DD-r2SCANH run on As3KMg4 (space group R-3m, #166), lattice fixed to that of KMg4Sb3 finished: calculated minimum direct band gap = 1.276 eV
B1WC run on indium monosulfide (space group R-3m, #166), -3% (0001) biaxial strain finished: calculated minimum direct band gap = 2.187 eV; vs measured: unstrained InS (orthorhombic, Pnnm): smallest direct gap 2.58 eV (single crystal, 10 K, optical absorption)
DFT-HSE06 run on BeZnSeTe (space group Pmm2), +1.2% uniaxial strain along [001] finished: calculated minimum direct band gap = 2.314 eV
GW (G0W0 from PBE) run on magnesium cyanamide (space group R-3m, #166), ε = -3% along [0001], all other strain components zero finished: calculated minimum direct band gap = 6.471 eV
RS-DDH run on C2F2O4Xe (space group C2/m, #12), pressurized to 0.5 GPa finished: calculated minimum direct band gap = 7.242 eV
HISS run on F3GeK, slab cut parallel to the (100) plane, ~14 Å thick, indexed on the ordered crystal's axes finished: calculated minimum direct band gap = 4.935 eV
DFT-HSE06 run on CdMoN2 (space group P63mc, #186), lattice fixed to that of ZnMoN2 (remark: doubtful) finished: calculated minimum direct band gap = 1.672 eV
HISS run on C13H10N4O5 (space group C2, #5), +1.5% (010) biaxial strain finished: calculated minimum direct band gap = 3.494 eV
PBE0 run on LuBiO4 (space group P21/c), +0.5% uniaxial strain along [001] finished: calculated minimum direct band gap = 3.162 eV
DFT-HSE06 run on Mg2Cd3S4Se (space group I-4m2) finished: calculated minimum direct band gap = 2.774 eV
TM run on AlGaLi2O4 (space group I-4, #82) finished: calculated minimum direct band gap = 4.201 eV
WC run on CdHgS3SeZn2 (space group Amm2, #38) finished: calculated minimum direct band gap = 0.484 eV